First-principles data

r2SCAN+rVV10 run on monoclinic NaBiSn2Br8 (space group P2/m, no. 10) finished: mean electron effective mass = 0.57 electron masses
r2SCAN + SOC run on rhombohedral RhNb3(PO4)6 (space group R3, no. 146), conduction electrons (remark: The electrons are so heavy that they may hop rather than move in bands, which the calculation assumes) finished: Seebeck coefficient at 600 K (doping 1e+18 per cm³) = -769 μV/K, Seebeck coefficient at 600 K (doping 1e+19 per cm³) = -570 μV/K, Seebeck coefficient at 600 K (doping 1e+20 per cm³) = -372 μV/K, Seebeck coefficient at 600 K (doping 1e+21 per cm³) = -171 μV/K
r2SCAN meta-GGA run on tetragonal Ag4Au4Sn (space group I4/mmm, no. 139) finished: elastic constant (C11) = 136 GPa, elastic constant (C12) = 95.3 GPa, elastic constant (C13) = 110 GPa, elastic constant (C33) = 135 GPa, elastic constant (C44) = 36.0 GPa, elastic constant (C66) = 16.9 GPa
DFT-LDA run on WC-type niobium nitride, tin substituting for niobium, 1 of 18 replaced (remark: doubtful: it includes the strain energy of another functional's geometry) finished: substitution energy = 5.13 eV
r2SCAN + SOC run on zinc-blende CdS (space group F-43m) finished: undoped conductivity over relaxation time (900 K) = 0.00057 ×10¹⁸ per Ω m s
r2SCAN meta-GGA run on Ca2YGa6 (space group P6/mmm) finished: unscreened plasma energy of free electrons = 3.56 eV, lowest plasmon = 13.44 eV, plasmonic quality −ε1/ε2 at 633 nm = 0.04, sunlight absorbed by an opaque piece = 51 %, daylight through a 10 nm film = 34 %, width of hyperbolic range = 0.00 eV
r2SCAN meta-GGA run on rhombohedral Sc3Ni8Ge (space group R3m, no. 160) finished: electrons per atom (filled shells, Ge 4p) = 3.1, band centre from the Fermi level (filled shells, Ge 4p) = -4.07 eV
r2SCAN meta-GGA run on cubic barium stannate finished: electronic permittivity by r2SCAN = 4.31 [experiment: electronic permittivity = 4.3 (cubic perovskite, single crystal, 300 K, spectroscopic ellipsometry)]
DFT (PBEsol) run on tetragonal CuPt (space group P4/nmm, no. 129) finished: volume = 13.2 Å³ per atom
r2SCAN+U run on triclinic LiCrMo2O8 (space group P-1, no. 2) finished: mean phonon frequency (Li) = 293 cm-1, mean phonon frequency (Cr) = 314 cm-1, mean phonon frequency (Mo) = 290 cm-1, mean phonon frequency (O) = 451 cm-1
r2SCAN meta-GGA run on tetragonal V2WRe4Al (space group I4/mmm, no. 139) finished: shear modulus = 149 GPa, Young's modulus = 383 GPa
r2SCAN meta-GGA run on orthorhombic Sc2PdS (space group Cmcm, no. 63) finished: reflectance (450 nm) = 38 %, reflectance (550 nm) = 36 %, reflectance (633 nm) = 49 %, reflectance (650 nm) = 48 %
r2SCAN meta-GGA run on monoclinic Cu6Zn2Ga (space group C2/m, no. 12) finished: formation energy = -0.07 eV per atom
r2SCAN+rVV10 with HSE06 band edges run on monoclinic MgZn2Te3 (space group Cc, no. 9), missing zinc atom, on the 4a site, fractional coordinates 0.0, 0.25, 0.5 (remark: further charges may be stable) finished: unpaired electrons (charge -1) = 1, unpaired electrons (charge -2) = 0.00
GFN1-xTB (tight binding) run on monoclinic In4NP2As (space group Cm, no. 8) finished: lowest optical phonon at the zone centre (negative if imaginary) = 29.37 cm⁻¹
r2SCAN meta-GGA run on Cu3Ti2TaO8 (space group C2), (20-1) surface (remark: may be polar) finished: surface energy = 0.85 J/m²
r2SCAN+rVV10 run on Rb5TlSe4 (space group Pmmn), (100) surface finished: surface energy = 0.29 J/m²
r2SCAN meta-GGA run on MnRuAs (space group Pnma) finished: formation energy = -0.36 eV per atom
HSE06 hybrid DFT run on cubic Ti3GaC (space group Pm-3m, no. 221) finished: density of states within about 0.4 eV of the Fermi level = 0.443 states/eV per atom
r2SCAN+D3(BJ) run on monoclinic C3BrN (space group P21/m, no. 11), at a pressure of 1 GPa finished: lowest optical phonon at the zone centre (negative if imaginary) = 48.30 cm⁻¹
r2SCAN+rVV10 run on monoclinic Rb2CaNpTe4 (space group P2/m, no. 10) finished: volume = 37.9 Å³ per atom
r2SCAN meta-GGA run on orthorhombic LuHf2Ir3Co3In3 (space group Imm2, no. 44) (remark: not the ground state) finished: volume = 16.5 Å³ per atom
r2SCAN meta-GGA run on orthorhombic Ca3RhSi3 (space group Cmcm, no. 63) finished: interband ε2 (0.5 eV) = 15, interband ε2 (0.75 eV) = 17, interband ε2 (1 eV) = 16, interband ε2 (1.25 eV) = 17, interband ε2 (1.5 eV) = 19, interband ε2 (2 eV) = 18
r2SCAN meta-GGA run on orthorhombic La4O4SeS2 (space group Amm2, no. 38) finished: bulk modulus = 84 GPa
HSE06 hybrid DFT run on β-gallium(III) oxide (space group C2/m, no. 12), complex formed by sulfur substituting for oxygen and chlorine substituting for oxygen (remark: Cl_O–S_O(+5) may not be converged) finished: transition level above valence band (+5/+3) = 0.97 eV, transition level below conduction band (+5/+3) = 3.22 eV
r2SCAN meta-GGA run on Gd2Co2I (space group P-6m2) finished: formation energy = -0.58 eV per atom
Boltzmann equation in PET-MAD, on a structure that the potential relaxed and DFT didn't, with Sn's mass set to 178.5 run on HfSnO4 (space group Cmmm), temperature: 300, grain: 20, mass of: Sn, mass: 178.5 finished: mean lattice thermal conductivity in grains of 20 nm at 300 K by the Boltzmann equation in a learned potential, with one element's mass changed = 9.82 W/(m K)
DFT (PBEsol) run on monoclinic YCuS2 (space group P2/m, no. 10) finished: mean electron effective mass = 0.35 electron masses
r2SCAN meta-GGA run on YMg3Ag2 (space group P63/mmc) finished: interband ε2 (3 eV) = 6.7, interband ε2 (5 eV) = 4.4
r2SCAN meta-GGA run on tetragonal CaY2Sn2 (space group P4/mbm, no. 127), 119Sn Mössbauer resonance finished: isomer shift against CaSnO3 or SnO2 (Sn) = 1.81 mm/s, quadrupole splitting (Sn) = -1.45 mm/s, field gradient Vzz (Sn) = 17.5 ×10²¹ V/m², field gradient's asymmetry (Sn) = 0.00
r2SCAN+U+rVV10 run on rhombohedral Co2HfSnO6 (space group R3, no. 146) finished: density = 7.43 g/cm³, energy above competing phases = 71 meV/atom
r2SCAN meta-GGA run on HfPd6Pt (space group P4/mmm) finished: field gradient's asymmetry (Hf) = 0.00